Calculated properties

c-BN, (001) in-plane biaxial strain of -1.5% by PBEsol => bulk elastic modulus 420 GPa [measured: unstrained BN (zinc blende, F-43m): bulk modulus = 400 GPa (300 K)]
TiCuAl2 (P-6m2, #187) by PBEsol => wavenumber of the lowest-lying optical phonon at the Brillouin zone centre (negative if imaginary) 125.6 1/cm, phonon contribution to the c-axis resistivity at 300 K 95.34 μΩ cm, electron mean free path λ (300 K) 9.075 nm
MgZnSi (F-43m, #216) by r2SCAN => 300 K resistivity of 8-nm-wide square nanowires calculated with the r²SCAN functional 162.9 μΩ cm
BaNi12B6 (R-3m, #166) by r2SCAN => mass per unit volume 7.62 g/cm^3, formation energy ΔEcp relative to the most competing phases -30 meV per atom, energy of cohesion 5.32 eV/atom, N(EF) 0.47 per eV per atom
Mg8SnGe3 (Pm-3m) by PBEsol => enthalpy of formation -0.26 eV/atom
IrRhCu6 (P-6m2, #187) by MACE-MPA-0 (machine-learned potential) => wavenumber of the lowest-lying optical phonon at the Brillouin zone centre (negative if imaginary) 68.18 1/cm
LaEuScZrO6 (Pc, #7) by r2SCAN => mass per unit volume 6.42 g/cm^3, formation energy ΔEcp relative to the most competing phases 6 meV per atom, energy of cohesion 6.98 eV/atom
LiYAg2P2 (P-3m1) by r2SCAN+rVV10 => enthalpy of formation -0.74 eV/atom
PtAg (P4/mmm, #123) by PBEsol => calculated electronic band gap 0.00 eV
LiGdSiS4 (I-4, #82) by r2SCAN => formation energy ΔEcp relative to the most competing phases 52 meV per atom
Gd2MgPb2 (P4/mbm) by r2SCAN => mass per unit volume 8.88 g/cm^3, energy of cohesion 3.63 eV/atom, N(EF) 0.27 per eV per atom
EuNb2Si2C (P4/mmm, #123) by r2SCAN => G-modulus 82.2 GPa, Young's modulus (Y) 207 GPa
cryolite-type Na3CrF6 by r2SCAN+U => mass per unit volume 3.22 g/cm^3, formation energy ΔEcp relative to the most competing phases -40 meV per atom
Tl3OBr (Pm-3m, #221) by r2SCAN+rVV10 => calculated electronic band gap 0.00 eV
Sr2Ni5Ge3 (R-3m) by LDA => cell volume per atom 16.6 Å3/atom
wurtzite ZnS (P63mc), +1% uniaxial strain along [0001] by PW91 => wavenumber of the lowest-lying optical phonon at the Brillouin zone centre (negative if imaginary) 93.13 1/cm
TiFe2Al5 (I4/mmm, #139) by r2SCAN => mass per unit volume 4.33 g/cm^3, energy of cohesion 4.32 eV/atom, N(EF) 0.471 per eV per atom
Ni2MnAl (P4/mmm, #123) by SevenNet-l3i5 (machine-learned potential) (remark: doubtful: the cell and its end members may not have kept one structure) => enthalpy of mixing ΔH_mix from the Pm-3m end members NiAl and NiMn 1.245 meV per atom
GaSe (P-3m1) by an independent-particle absorption spectrum (r2SCAN+rVV10, shifted to HSE06's gap) => birefringence at 589 nm 0.028, RI at 589 nm 2.90, calculated blueshift of the optical absorption onset from the electronic band gap 0.29 eV [measured: GaSe (phase not stated): size of the birefringence = 0.35 (single crystal, approximate), refractive index = 2.6 (mid-infrared)]
anti-CdI2-type Ti2O (P-3m1) by r2SCAN+rVV10 => magnetic moment per atom 0.00 Bohr magnetons per atom
zinc-blende GeC (F-43m), +2% biaxial strain in the (001) plane by GFN1-xTB (tight binding) => direction-averaged hole mass mh (harmonic mean) 0.466 m0, E(ε) − E(0) 8.653 meV per atom, average of the two in-plane principal stresses (tension taken as positive) 5.470 GPa
GaSb, doped with 10^18.95 cm⁻³ Mg, grown at 600 °C with anion share 0.5 by r2SCAN => log10 of the hole concentration in cm⁻³ 19.00, chemical potential excess over saturation -0.277 eV
PdCuZn2 (Fm-3m) by r2SCAN => cell volume per atom 13.3 Å3/atom
Hf3Si2 (P4/mbm, #127) by r2SCAN, for the best-conducting or the mean polarisation (remark: above a zero of ε1 at 1.18 eV that is too damped to count) => first plasmon energy Ep (best-conducting or mean polarisation) 18.75 eV
CaCd2P2 (P-3m1, #164) by LDA => calculated electronic band gap 0.90 eV [measured: band gap = 1.58 eV (powder, photoluminescence)]
Ba2CuO2I (R-3m, #166) by PBEsol => CBM effective mass 0.85 m0
K2HfSe3 (C2/m, #12), spin-paired calculation by r2SCAN => mass per unit volume 4.81 g/cm^3, energy of cohesion 4.18 eV/atom
AgAu2Zn (Fm-3m, #225) by PBEsol => enthalpy of formation -0.11 eV/atom
Cs7Fe2F11 (Cmmm, #65) by r2SCAN+U => mass per unit volume 4.71 g/cm^3, formation energy ΔEcp relative to the most competing phases 56 meV per atom
SnP (I4mm, #107), (110) facet, slab thickness = 13.5 Å by PBEsol+D3 => calculated electronic band gap 0.00 eV
Sr2Au2GaSi (P-6m2, #187) by r2SCAN => enthalpy of formation -0.70 eV/atom
2H-SiC (P6_3mc, #186), uniaxial strain ∥ [0001]: +1.2% by PBE0@PBE => calculated electronic band gap 3.74 eV [measured: unstrained SiC (2H, P63mc): band gap = 3.2 eV]